Measurements on UAu2Si2 (tetragonal ThCr2Si2 type, I4/mmm) find an ordered moment of 0.9 μB (single crystal, for U, 2 K, single-crystal neutron diffraction with bulk magnetization). At the LDA (VWN) level, tetragonal UAu2Si2 [#129] (remark: not the ground state) shows a mean density of states in a window of roughly ±0.2 eV centred on EF of 2.151 states/eV per atom, a spin polarization ratio near the Fermi energy of 84.26 % and a largest single-site spin moment (m_max) of 2.231 μ_B.
According to DFT (r2SCAN), orthorhombic Ti2Ni2Sn [#65] has an electric field gradient (EFG) Vzz at titanium nuclei of -2.16 ×10²¹ V/m², an EFG asymmetry (Ti) of 0.69, an abs(CQ) for Ti of 12.9 MHz, a Ti NQR frequency ν_NQR (highest line) of 2.62 MHz, an electric field gradient (EFG) Vzz at nickel nuclei of 6.34 ×10²¹ V/m² and an EFG asymmetry (Ni) of 0.41.
At the DFT (PBEsol) level, a N atom occupying an O lattice site (N_O) in rhombohedral Sr2CuO2Cl [#166] (1/8 substitution) shows a ΔE_sub of 4.70 eV.
According to DFT (r2SCAN), orthorhombic Sr3Pd2Au2Ge4 [#71] has a hyperbolic bandwidth of 0.36 eV and an average interband contribution to Im(ε) in the 800–2500 nm range of 29.
At the DFT (r2SCAN) level, trigonal BaSiTeO6 [#149] shows a calculated energy gap of 4.19 eV.
According to HSE12, antiperovskite Sr3SnO [Pm-3m] (-1.6% uniaxial strain along [001]) has a calculated minimum direct band gap of 0.230 eV, an elastic strain energy of 2.921 meV per atom and a uniaxial stress (tension positive) of -2.199 GPa.
According to DFT (r2SCAN), Y2(SeO3)3 [P-1] has a high-frequency dielectric constant of 3.31, an ionic dielectric constant of 5.21, an index of refraction of 1.82, a Δn of 0.138, an optical reflectivity at photon energies below Eg of 0.085 and a high-frequency polarizability α∞ of 22.3 Å³ per formula unit.
According to r²SCAN+rVV10, C12H10O2PbS2 [P21/c] has a C11 of 86.4 GPa, a C12 of 23.8 GPa, a C13 of 9.5 GPa, a C22 of 46.7 GPa, a C23 of 23.8 GPa and a C33 of 27.7 GPa.